Calculated properties

Formula, Symmetry, System, Method, Remark, Calculated band gap [eV], observed
ThBrCl, No. 164, -, r2SCAN+rVV10, -, 0.3, -
wurtzite ZnO, P63mc, +2% biaxial strain in the (0001) plane, DFT-HSE06, -, 2.5, "unstrained ZnO (hexagonal, P63mc): band gap 3.3 eV"
LiF, Fm-3m, at 12 GPa, DFT-PBEsol, -, 10.4, "LiF (NaCl structure, Fm-3m) at ambient pressure: band gap 13.6 eV"
Sc2O2(OH)F, No. 6, -, DFT-r2SCAN, -, 4.9, -
Mg6ZnO7, No. 12, "(100) biaxial strain, ε = -0.5%", DFT-PBE, -, 3.8, -
Pb2SnS3, No. 139, -, revPBE, doubtful: the gap is so narrow that the bands may be crossed or inverted, 0.1, -
Th7Ru3, No. 186, -, DFT-r2SCAN, -, 0.0, -
AgFeC2O6, No. 148, "uniaxial [0001] strain of -3%, laterally clamped", PBE0, not the ground state, 3.0, -
ZrO2, P42/nmc, +2% uniaxial strain along [110], GW (G₀W₀@LDA), -, 5.5, "unstrained ZrO2 (tetragonal, P42/nmc): band gap 5.8 eV"
Zn3As2, Aea2, -, HSE06 with spin-orbit coupling, -, 0.4, Zn3As2 (tetragonal): band gap 0.93 eV (300 K)
SrTaNO2, No. 26, -, DFT-PBE, -, 1.1, "SrTaNO2 (perovskite, I4/mcm): optical gap 2.1 eV (powder, 298 K, diffuse reflectance onset)"
cubic boron phosphide, -, -, DFT-PBE, -, 1.2, band gap 2.0 eV (300 K)
PbHfF6, No. 67, -, DFT-HSE06, -, 6.6, -
SnCSi2O8, C2, -, PBE0@PBE, -, 5.5, -
half-Heusler ZrPdSn, -, -, B3PW91, -, 1.2, -
cubic mercury(II) fluoride, -, under uniaxial strain of -0.8% in the [111] direction, HSE06@PBE, -, 2.9, -